First-principles data

As_Sb in TiCu2Sb (P4/mmm) (1 out of 8) was studied in vdW-DF3-opt1 (remark: doubtful: it includes the strain energy of another functional's geometry), where its ΔE_sub equals -0.41 eV.
Within r²SCAN shifted to the HSE06 gap, HgGaAlS4 (I-4) is found to have a n(E ⊥ c) at 589 nm of 2.50 and a refractive index for 589 nm light polarised parallel to the c-axis of 2.43.
Cs2Mo3O10 (C2/c) was studied in r2SCAN, where its shortest Mo–O distance equals 1.71 Å and its shortest Cs–O distance equals 3.10 Å.
Within HSE06, beta-PdCu (4 GPa) (remark: without LO-TO splitting) is found to have an ω_max(Γ) of 219 cm^-1.
Within rVV10, CoPS3 (cobalt phosphorus trisulfide) (C2/m) is found to have a spin moment at the Co site of 0.85 μ_B. In the lab, it shows an ordered moment of 3.36 μB (for Co, at 4 K, by neutron diffraction, on a single crystal).
Within PET-OMat-S (machine-learned potential), the Cr3N(11-20) surface (P6322) (11.5-Å-thick slab) is found to have a specific surface energy of 2.68 J m-2.
Within r2SCAN, Sr3CaSb2O9 (P21/c) is found to have a Bader volume averaged over Sr sites of 16.4 Å³, a Bader volume averaged over Ca sites of 10.7 Å³, a Bader volume averaged over Sb sites of 9.1 Å³ and a Bader volume averaged over O sites of 14.1 Å³.
β-NaFeO2-type lithium thiogallate (T = 300 K) was studied in r2SCAN, where its a-axis phonon thermal conductivity κ_ph equals 12 W m⁻¹ K⁻¹, its lattice thermal conductivity along the b axis equals 11 W m⁻¹ K⁻¹ and its c-axis lattice thermal conductivity equals 14 W m⁻¹ K⁻¹. As measured, it has a thermal conductivity of 10.06 W/(m K) (along c, 296.6 K, laser flash).
Within r2SCAN, Ti4CoGa (P4/mcc) is found to have a magnetization M of 0.14 μB per atom.
Within r2SCAN, TiW (Fd-3m) is found to have a modulus of rigidity of 53 GPa and an E-modulus of 144 GPa.
ScAl7N8 (Cm) was studied in r²SCAN shifted to the HSE06 gap, where its optical absorption edge at 1 μm⁻¹ (direct transitions only) equals 5.42 eV, its calculated absorption onset energy minus bandgap equals 0.07 eV, its optical absorption edge at 10 μm⁻¹ (direct transitions only) equals 5.96 eV, its α_dir(589 nm) equals 0.00 per μm and its maximum theoretical PV efficiency for a 0.5-micrometer-thick absorber (direct absorption only) equals 0.0 %.
Within r²SCAN+rVV10, SrTi8S16 (P-3m1) is found to have a CIE L* of 68, a CIELAB red-green coordinate a* of -6, a b* of 18 and a chroma in the CIE L*a*b* colour space of 19.
HfRu(110)/TiO2(101) (I41/amd) was studied in r²SCAN+rVV10 (remark: this method failed a lab check: work of separation), where its ideal work of separation (W_sep) equals 2.13 J m-2.
Within PBEsol, Au2AgPd2Zn2 (C2/m) (using the Au2AgCu2Zn2 cell parameters) is found to have an average DOS within approximately ±0.2 eV of the Fermi level of 0.330 states/eV per atom.
CaNiH3BP2O10 (C2/c) was studied in r²SCAN+U, where its modulus of rigidity equals 51.0 GPa, its E-modulus equals 126 GPa, its Poisson ratio equals 0.24, its ρ equals 3.16 g/cm^3, its bulk modulus −V(∂P/∂V) equals 79.4 GPa and its A_U equals 0.56.
Sc2Ru5AlB2 (P4/mbm) was studied in r2SCAN, where its interband part of Im ε(ω) at a photon energy of 3 eV equals 16 and its interband part of Im ε(ω) at a photon energy of 5 eV equals 11.
Within PBEsol, V_Ag^{×} in AgFeI4 (I-4) (30-site supercell) (remark: not the ground state) is found to have a mean outward NN displacement Δr around the defect of -0.136 Å and a maximum host-atom displacement of 0.174 Å.
LiRu2Ir2Pd (P4/mmm) was studied in r2SCAN, where its K_0 equals 126 GPa.
Within r²SCAN+rVV10, Cs3Ge2I4Cl3 (Imm2) is found to have a normalized first moment of the occupied I 5p projected density of states about the VBM of -2.29 eV, a Cl 3p electron count per atom (filled states) of 5.5 and a normalized first moment of the occupied Cl 3p projected density of states about the VBM of -3.26 eV.
InSe(0001) (P-6m2)/Gd3BiO3(20-1) was studied in r²SCAN+rVV10, where its ideal work of separation (W_sep) equals 0.98 J m-2, its shortest nearest-neighbor distance across the interface equals 2.67 Å and its interface dipole (ID) equals 0.61 eV.
TiVMo3 (Cmcm) was studied in r2SCAN, where its stiffness matrix element C11 equals 309 GPa, its stiffness matrix element C12 equals 156 GPa, its stiffness matrix element C13 equals 208 GPa, its stiffness matrix element C22 equals 347 GPa, its stiffness matrix element C23 equals 155 GPa and its stiffness matrix element C33 equals 271 GPa.
InGaO3(11-20)/GaAs(110) was studied in r²SCAN+rVV10 with HSE06 band edges, where its valence band offset of InGaO3 with respect to GaAs equals -2.95 eV and its conduction band offset of InGaO3 with respect to GaAs equals -0.958 eV.
Nb12ZnSn3 (Pmmm) was studied in r2SCAN, where its volume-normalised absorption cross-section of a small spherical particle in water over 400–700 nm equals 12 μm²/μm³ and its volume-normalised absorption cross-section of a small spherical particle in water over 700–1350 nm equals 4.3 μm²/μm³.
MgCrRu2 (P4/mmm) was studied in r2SCAN, where its optical dielectric constant (real part, 633 nm) equals -1.9 and its imaginary permittivity ε″ at 633 nm equals 38.
Pb4TiO6 (Cc) was studied in r2SCAN, where its O 2p electron count per atom (filled states) equals 4.9 and its normalized first moment of the occupied O 2p projected density of states about the VBM equals -2.37 eV.
CaMg3Ga2 (Immm) was studied in r2SCAN, where its stiffness matrix element C11 equals 98.2 GPa, its stiffness matrix element C12 equals 30.2 GPa, its stiffness matrix element C13 equals 15.7 GPa, its stiffness matrix element C22 equals 82.9 GPa, its stiffness matrix element C23 equals 17.8 GPa and its stiffness matrix element C33 equals 98.8 GPa.
Within r2SCAN, MoNiP (P-62m) is found to have a maximum phonon energy of 52 meV.
Within r2SCAN, the BeSi2B2(10-11) surface (P63mc) (remark: may be polar) is found to have a specific surface energy of 2.21 J m-2.
Within r²SCAN+rVV10, K2U2NpS6 (C2/m) is found to have a Bader volume averaged over K sites of 21.9 Å³, a Bader volume averaged over U sites of 20.7 Å³, a Bader volume averaged over Np sites of 21.1 Å³ and a Bader volume averaged over S sites of 33.9 Å³.
Within r²SCAN+U, Bi2ZnCoO6 (R3) is found to have a F_vib(50 K) of 56 meV/atom, a F_vib(100 K) of 54 meV/atom, a F_vib(200 K) of 42 meV/atom, a F_vib(298 K) of 23 meV/atom, a F_vib(600 K) of -75 meV/atom and a F_vib(1000 K) of -262 meV/atom.
Ga substituting for Si in MgRuRhSi (F-43m) (1 in 8) was studied in rev-vdW-DF2, where its average DOS within approximately ±0.4 eV of the Fermi level equals 0.448 states/eV per atom.
Within r2SCAN, FrScO2 (Pna21) is found to have a m_e* of 0.34 m₀.